Computed values

Within G₀W₀@r2SCAN (with r2SCAN's spin-orbit coupling added), CaBrCl (Pca21) is found to have a minimum vertical band gap from one-shot GW with spin-orbit coupling of 7.07 eV and a calculated G0W0+SOC direct–fundamental gap difference of 0.01 eV.
Within r2SCAN+U, Cs3CoF6 (C2/m) is found to have a theoretical density of 4.57 g/cm³ and an energy relative to competing phases of -12 meV atom⁻¹.
GeN2OSi (Cm, monoclinic) (-3.6% (001) biaxial strain, out-of-plane dimension fixed) was studied in SCAN, where its calculated bandgap equals 4.7 eV.
AlBBaO4 (P6_3, hexagonal) was studied in DFT (r2SCAN), where its theoretical density equals 4.46 g/cm³, its energy relative to competing phases equals 28 meV atom⁻¹ and its cohesive energy E_c equals 6.40 eV per atom.
F6GaTl3 (Fm-3m, cubic) was studied in DFT (r2SCAN), where its electronic contribution to the dielectric constant equals 3.15, its frequency of the softest optical mode at the Brillouin-zone center equals -87 cm⁻¹ and its highest zone-centre phonon wavenumber with the longitudinal-optical (LO) correction equals 547 cm⁻¹.
Ga5IrTh3 (P-62m, hexagonal) was studied in DFT (r2SCAN), where its V/N equals 22 Å³/atom.
GaRu2V (Fm-3m, cubic) was studied in DFT (r2SCAN), where its theoretical density equals 10.06 g/cm³, its cohesive energy E_c equals 5.58 eV per atom and its Fermi-level density of states equals 0.134 per eV per atom.
Within DFT (r2SCAN), AgBr5La2S (Pm, monoclinic) is found to have a V/N of 30 Å³/atom.
antiperovskite InLu3N (Pm-3m, cubic) was studied in DFT (PBEsol), where its formation energy equals -1.1 eV per atom.
Cu3KP4Sc2 (P3m1, trigonal) was studied in r2SCAN+rVV10, where its theoretical density equals 4.06 g/cm³, its energy relative to competing phases equals 100 meV atom⁻¹, its cohesive energy E_c equals 4.35 eV per atom and its Fermi-level density of states equals 0.35 per eV per atom.
Se3SnZr (Pnma, orthorhombic) was studied in hybrid DFT (HSE06), where its calculated bandgap equals 1.2 eV. As measured, it has a band gap of 1.07 eV (orthorhombic needle-like phase, powder, diffuse reflectance).
ilmenite CdO3Sn was studied in DFT (PBEsol), where its lowest zone-center optical phonon frequency (negative if imaginary) equals 104.2 cm⁻¹.
2H-Ag was studied in vdW-DF-C09, where its lowest zone-center optical phonon frequency (negative if imaginary) equals 78.10 cm⁻¹.
LiCr2As2 (P-4m2) was studied in DFT (r2SCAN), where its theoretical density equals 4.38 g/cm³, its energy relative to competing phases equals 218 meV atom⁻¹, its cohesive energy E_c equals 3.13 eV per atom and its Fermi-level density of states equals 0.44 per eV per atom.
Within PBE+D3(BJ), a two-dimensional structure of Hf3SSe7Ta (Cm, monoclinic) (1 layer thick) is found to have a cleavage energy of 0.5 J/m2.
Within hybrid DFT (HSE06), monoclinic HO2Y is found to have a calculated minimum direct band gap of 5.84 eV.
Within DFT (r2SCAN), β-W-type InNb3 is found to have a magnetization M of 0.0 μB per atom.
Within DFT (r2SCAN), the CuNiZn2 (110) surface (Pmmm, orthorhombic) (film 6.3 angstroms in thickness) (remark: doubtful: it includes the strain energy of another functional's geometry) is found to have a specific surface energy of 1.4 J/m2.
Pt2Si3 (P-3m1, trigonal) was studied in DFT (PBE), where its DOS within ~0.2 eV of E_F equals 0.432 states/eV per atom.
BFeNi (P4/mbm, tetragonal) was studied in DFT (r2SCAN), where its formation energy equals -0.2 eV per atom.
Within r2SCAN, beryllium-doped CuGaSe2 with a dopant concentration of 10^19 cm⁻³, grown at 880 °C with anion and copper shares of 0.62 and 1 respectively (remark: in holes, at the solubility limit) is found to have a log10 of the maximum achievable doping in cm⁻³ of 21.01.
tetragonal rutile O2Sn (+4.5% (001) biaxial strain, out-of-plane dimension fixed) was studied in GW (G₀W₀@PBE), where its calculated bandgap equals 1.2 eV. As measured, unstrained O2Sn (rutile, P42/mnm) has a band gap of 3.8 eV (powder, UV-vis-NIR diffuse reflectance).
Within DFT (r2SCAN), chalcopyrite As2GeZn is found to have an effective electron mass m_n* in the direction of lowest mass of 0.05 m_0, an effective electron mass m_n* in the direction of largest mass of 0.05 m_0, an electron effective mass for density of states calculations of 0.05 m_0, an interband spacing to the next-higher band at the electron band edge of 0.89 eV, a smallest splitting between the lowest and next conduction bands near the conduction band minimum of 0.81 eV and a hole effective mass in the lightest direction of 0.27 m_0. In the lab, it shows a hole mass of 0.4 m_e (chalcopyrite).
LuSe2Tl (R-3m, rhombohedral) was studied in G₀W₀@r2SCAN (with r2SCAN's spin-orbit coupling added), where its minimum vertical band gap from one-shot GW with spin-orbit coupling equals 2.82 eV and its calculated G0W0+SOC direct–fundamental gap difference equals 1.09 eV.
AsGeNa (P6_3mc, hexagonal) was studied in r2SCAN+rVV10, averaged at 300 K, where its average effective mass of holes equals 0.38 m_0.
Within PW91, AuPd3Sn2 (P-3m1, trigonal) is found to have a calculated bandgap of 0.0 eV.
Within DFT (PBE), CFe2SiSm (Cmcm, orthorhombic) is found to have a theoretical density of 7.35 g/cm³, an energy relative to competing phases of -22 meV atom⁻¹ and a Fermi-level density of states of 0.74 per eV per atom.
Within DFT (r2SCAN), Ag2CaS2 (P-3m1, trigonal) is found to have a V/N of 21 Å³/atom.
Br2CuRb (P4_2/m, tetragonal) was studied in DFT (r2SCAN), where its clamped-ion permittivity ε_∞ computed with the r2SCAN functional equals 2.61.
Ge2Na6O7 (C2, monoclinic) was studied in DFT (r2SCAN), where its theoretical density equals 3.23 g/cm³, its energy relative to competing phases equals 28 meV atom⁻¹ and its cohesive energy E_c equals 4.15 eV per atom.
Within DFT (PBEsol), B2 RuAl (Pm-3m) is found to have a formation energy of -0.6 eV per atom. Experimentally, it has a formation enthalpy of -120 kJ/mol.
Within PBEsol, at 300 K with vibrations, B6Ni12Rh8V3 (Fm-3m, cubic) is found to have a mean atomic volume at T = 300 K from the PBEsol functional with lattice vibrations of 10.72 Å³/atom.